Rb2PtSe2 in Immm, on the lattice of Rb2PtS2 by HSE06@PBE -> calculated smallest direct gap 2.776 eV
CaSiP in Pnma by LAK -> density 2.35 g/cm³, energy above competing phases 193 meV/atom, states at Fermi level 0.18 per eV per atom
SnSiP in P-3m1 by r2SCAN, from the Fermi surface -> mean plasma frequency 4.40 eV
2H-ZnS, +1.6% biaxial strain in the (0001) plane by DFT (PBE) -> calculated smallest direct gap 1.990 eV; vs experiment: unstrained ZnS (2H, P63mc): band gap 3.91 eV (2 K, gap at Gamma)
TiAgCuAl in P4mm by DFT (PBEsol) -> lattice constant a 2.838 Å, lattice constant c 7.316 Å, density 6.937 g/cm³, mean distance to the nearest neighbour 2.633 Å
PdF2 in Immm by DFT (r2SCAN) -> calculated band gap 0.7 eV
NaBa2O(BO3) in C2/c by G0W0 from r2SCAN, before the exciton -> calculated band gap by G0W0, before the exciton 4.88 eV
Sr2CoTi2O7 in Cmcm by r2SCAN+U -> volume 13 Å³/atom
AgTi3 in I4/mmm, on the lattice of AgAl3 by DFT (PBEsol) -> resistivity times mean free path, ρλ (in the basal plane) 9.213 10⁻¹⁶ Ω m², resistivity times mean free path, ρλ (along c) 13.20 10⁻¹⁶ Ω m²
bcc In, at 1 GPa by vdW-DF2 -> density of states within about 0.4 eV of the Fermi level 0.566 states/eV per atom, enthalpy relative to the Pm-3m structure -52.93 meV/atom
K2Pd2In in P4/nmm by DFT (r2SCAN) -> density 3.40 g/cm³, energy above competing phases 80 meV/atom, cohesive energy 2.72 eV/atom, states at Fermi level 0.49 per eV per atom
VMoC2 in P6_3/mmc by DFT (r2SCAN) -> largest atomic moment 0.77 μB, magnetisation 0.30 T, size of the spin polarisation at Fermi level 90 %, lead of parallel spins over the best other order 16.2 meV per magnetic atom
Tl3Te4Br in P4/mmm by r2SCAN+rVV10 -> width of the clear window above the lowest plasmon 0.00 eV, width of the hyperbolic range of photon energy 2.30 eV, chroma C* 37, lightness L* 84, redness a* -7, yellowness b* 36
L12 MgAg3 in Pm-3m, -2.4% biaxial strain in the (001) plane by WC -> density of states within about 0.2 eV of the Fermi level 0.269 states/eV per atom, mean Fermi velocity 12.27 10⁵ m/s, mean in-plane stress, positive in tension -1.702 GPa
SrPbLuSbO6 in R3 by DFT (r2SCAN) -> density 8.21 g/cm³, cohesive energy 5.36 eV/atom
BaZnBi2 in I4/mmm by DFT (r2SCAN) -> volume 32 Å³/atom
MoO3 in I23 by r2SCAN+rVV10 -> density 4.62 g/cm³, energy above competing phases -40 meV/atom, cohesive energy 5.73 eV/atom; vs experiment: MoO3 (Pnma): density 4.7 g/cm³ (298 K); MoO3 (rhombic, Pnma): cohesive energy 5.5367 eV per atom (0 K)
Th3In5 in Cmcm by DFT (r2SCAN) -> density 9.49 g/cm³, energy above competing phases -54 meV/atom, cohesive energy 4.22 eV/atom, states at Fermi level 0.48 per eV per atom
Fe3PdB2 in Fmm2 by DFT (r2SCAN) -> density 8.26 g/cm³, energy above competing phases 141 meV/atom, cohesive energy 5.19 eV/atom, states at Fermi level 0.38 per eV per atom
KNaSO4 in P3m1 by PBEsol, harmonic -> lowest optical phonon at Γ (negative if imaginary) by PBEsol -111 cm⁻¹, highest phonon at Γ without the LO shift by PBEsol 1186 cm⁻¹, lowest phonon among the waves that double the cell (negative if imaginary) by PBEsol -111 cm⁻¹, most imaginary phonon (negative, or 0 if there is none) by PBEsol -111 cm⁻¹, top of the phonon spectrum by PBEsol 1225 cm⁻¹
Sc2Ta2Al3 in P6/mmm, +1% biaxial strain in the (0001) plane by DFT (LDA) -> calculated band gap 0.0 eV
RbBa3Bi4O12 in R-3c by r2SCAN, for the best-conducting or the mean polarisation -> energy of the lowest plasmon for the best-conducting or the mean polarisation 1.78 eV
La3Mg in Pm-3m by DFT (PBE) -> energy of formation 0.0 eV/atom
V3BN in Cmcm by DFT (r2SCAN) -> bulk modulus 260 GPa
Ba2MgTeO6 in Fm-3m by DFT (r2SCAN) -> density 6.44 g/cm³, energy above competing phases -77 meV/atom, cohesive energy 5.03 eV/atom
GaGeP in Pmn2_1 by DFT (r2SCAN) -> calculated band gap 1.1 eV
rock-salt CaS in Fm-3m, +2.4% biaxial strain in the (001) plane by DFT (PBEsol) -> shear modulus (Hill average) 38.33 GPa, Young's modulus (Hill average) 92.26 GPa, energy relative to the unstrained cell 11.22 meV/atom, mean in-plane stress, positive in tension 3.166 GPa, Poisson's ratio (Hill average) 0.204
AgCoMn2Se4 in I-4 by DFT (r2SCAN) -> largest atomic moment 4.15 μB, magnetisation 0.37 T, size of the spin polarisation at Fermi level 100 %, lead of parallel spins over the best other order -94 meV per magnetic atom
NbWC2 in P-6m2 by DFT (r2SCAN) -> volume 11 Å³/atom
Mg2PtGa in P6_3/mmc by DFT (r2SCAN) -> width of the hyperbolic range of photon energy 0.10 eV, chroma C* 4, lightness L* 78, redness a* -3, yellowness b* 2, least plasma energy over polarisations 2.94 eV
PbThF6 in I41/amd by r2SCAN+rVV10 -> density 6.84 g/cm³, cohesive energy 5.57 eV/atom
CaMg2Bi2 in P-3m1 by DFT (LDA) -> volume 28 Å³/atom; vs experiment: volume 29.76 Å³/atom (diffraction)